## WCu7 in I4/mmm
r2SCAN results
calculated electronic band gap: 0.00 eV

## CaZn2B2O6 in P-3, No. 147
HSE06 results
calculated electronic band gap: 5.18 eV

## BeRb2GeCl6 in R3m, No. 160
r2SCAN+rVV10 results
calculated electronic band gap: 3.88 eV

## yttrium molybdate in C2/c, No. 15
DD-r2SCANH with spin-orbit coupling results
calculated electronic band gap: 5.62 eV
expt.: Y2Mo3O12 (phase not stated): optical gap 4.1 eV (undoped, sol-gel sample, absorbs water, optical absorption)

## Mg2TeS in R3m, No. 160
HSE06 results
calculated electronic band gap: 2.36 eV

## SnScBa2Se5 in Cmc21, No. 36
HSE06 results
calculated electronic band gap: 0.00 eV

## Pu2YCs3Se6 in C2/m, No. 12
HSE06 results
calculated electronic band gap: 2.36 eV

## YVO8Se2 in P21/c, No. 14
HSE06 results
calculated electronic band gap: 4.15 eV
expt.: YVO8Se2 (Aem2): band gap 2.7 eV (powder, UV-vis diffuse reflectance)